Computed values

- LiZnInAsP [Pmm2, #25]: HSE06 hole density-of-states effective mass (HSE06) 0.40 m₀, density of states effective mass for electrons mde with the HSE06 hybrid functional 0.09 m₀, valence band complexity factor Nv*K* from HSE06 1.5, HSE06 hole effective mass along the lightest direction 0.14 m₀, largest principal hole effective mass (HSE06) 1.83 m₀, minimum same-k energy spacing between the topmost valence band and the next near the valence band maximum in HSE06 0.06 eV
- NbFe₄Ag [F-43m, #216]: r²SCAN ε′(633 nm) -0.56, absorptive part ε2 of the complex permittivity for 633 nm light 26
- FeAsP [Pmn2₁, #31]: r²SCAN Bader partial charge averaged over Fe sites 0.33 e, Bader partial charge averaged over As sites -0.10 e, Bader partial charge averaged over P sites -0.23 e
- Nb₂V₃Fe [R-3m, #166], (0001) in-plane biaxial strain of +3%: PBEsol lowest Γ-point phonon frequency excluding acoustic modes (imaginary reported as negative) 120.8 cm^-1
- KAgCO₃ [Ibca, #73]: r²SCAN energy spacing of the two uppermost valence bands 0.00 eV
- Ra₂YbAg₅S₆ [C2/m, #12]: r²SCAN μ_Yb 0.60 Bohr magnetons
- NaAgSiF₆ [P312, #149]: r²SCAN with spin–orbit coupling bandgap (r2SCAN, SOC included) 3.44 eV
- Sr₃AgSn₃(20-1) surface [C2/m, #12]: r²SCAN work function 2.65 eV
- ZnTa₂F₁₂ [R-3, #148]: r²SCAN+D4 sliding barrier ΔE_slide 1.32 meV/Å², energy barrier for interlayer sliding at the more resistant gap if two exist 1.32 meV/Å²
- BaNi₂(AsO₄)₂ [R-3, #148]: r²SCAN bulk elastic modulus 70 GPa
- YAgSe₂ [P-42₁m, #113]: r²SCAN rms vibrational amplitude of silver along a single axis at T = 298 K 0.152 Å, rms vibrational amplitude of yttrium along a single axis at T = 298 K 0.098 Å, rms vibrational amplitude of selenium along a single axis at T = 298 K 0.101 Å
- LaRu2CP [Cmcm]: r²SCAN La 5d partial density of states at the Fermi level per eV per La atom 0.24, La 4f partial density of states at the Fermi level per eV per La atom 0.044, Ru 4d partial density of states at the Fermi level per eV per Ru atom 0.50, C 2p partial density of states at the Fermi level per eV per C atom 0.11, P 3p partial density of states at the Fermi level per eV per P atom 0.11
- TaNbGa [I4mm]: HSE06 DOS within ~0.4 eV of EF 0.635 states/eV per atom
- Cu₂AlGaCl₈ [C2, #5]: PBEsol εs 4.8
- Cs3Pt2O4 [Cmcm]: r²SCAN volume 22.0 Å3/atom
- Ca₂InAl [Fm-3m, #225]: r²SCAN σ_abs/V for a small spherical nanoparticle in water at λ = 400–700 nm 20 μm²/μm³, σ_abs/V for a small spherical nanoparticle in water at λ = 700–1350 nm 7.1 μm²/μm³
- 312 MAX phase Ti₃GeC₂: r²SCAN bulk elastic modulus 187 GPa; vs lab value: bulk modulus 197 GPa (powder, diamond-anvil X-ray diffraction)
- SrPd2P2 [P4/mmm]: PBEsol DOS within ~0.2 eV of EF 0.315 states/eV per atom, direction-averaged ωp 4.377 eV, intraband plasma energy for polarisation parallel to the basal plane 4.297 eV, c-axis Drude plasma frequency 4.534 eV, ⟨ρλ⟩ (orientational average) 18.01 10⁻¹⁶ Ω m², in-plane ρλ product 19.05 10⁻¹⁶ Ω m²
- melilite-type Ba₂MnSi₂O₇: r²SCAN+U and HSE06 maximum squared thickness-shear coupling factor 0.1 %, maximum clamped-film piezoelectric constant e31,f 0.13 C/m2, maximum harvesting FOM (e31,f)²/(ε_0ε_r) 0.24 GPa
- La₃IrAs [Cmcm, #63]: r²SCAN+rVV10 incompressibility K 46.6 GPa
- V₂MoO₆ [P-31m, #162], (0001) in-plane biaxial strain of +2.4%: PBEsol+DMFT highest long-lived on-site d-electron moment in the paramagnetic (PM) phase 1.732 Bohr magnetons, instantaneous d-shell moment (maximum over sites) 2.097 Bohr magnetons
- Cu3Ir4 [I4/mmm]: MACE-MPA-0 (machine-learned potential) (remark: without LO-TO splitting) top zone-centre optical mode 216 cm^-1
- K₄Br₃Cl [Cmmm, #65]: r²SCAN+rVV10 energy spacing of the two uppermost valence bands 0.00 eV
- Li₅BaYCdBiSb₃ [P3m1, #156]: r²SCAN net spin moment 0.00 Bohr magnetons per atom
- T′-La₄Ni₃O₈: PBEsol DOS within ~0.4 eV of EF 0.305 states/eV per atom, spin polarization ratio near the Fermi energy -15.20 %, largest atomic spin magnetic moment 0.286 Bohr magnetons
- SrAg₂Se₂ [I4/mmm, #139]: r²SCAN me* 0.13 m₀
- Cu₂MgSiTe₄ [I-42m, #121]: r²SCAN+rVV10 elastic shear modulus 22.5 GPa, Young's modulus E 59.3 GPa, lateral contraction ratio ν 0.32, crystal density 5.23 g/cm3, incompressibility K 55.0 GPa, universal anisotropy 0.79
- Mg₃HgTe₄(110) surface [P-43m, #215]: r²SCAN surface energy σ 0.32 J/m2
- C17H17N3O2 [Pc]: r²SCAN+rVV10 hole effective mass along the b axis 2.7 m₀, mh* (11° from c) 44 m₀
- bytízite (Cu₃SbSe₃), Sn(Sb), growth conditions giving the lowest defect formation energy: r²SCAN with HSE06 band edges formation energy (EF = Eg/2) 0.44 eV
- LiAcPt2Ge2 [P-3m1]: r²SCAN width of the hyperbolic frequency range 0.00 eV, avg. Im ε_inter for λ from 800 to 2500 nm 20
- LiPd(IO₃)₄ [P-1, #2]: r²SCAN+rVV10 effective hole mass for density of states calculations 12 m₀, effective valence band density of states (300 K) 1.1e+21 cm⁻³, energy offset ΔE to the next same-spin valence band 0.63 eV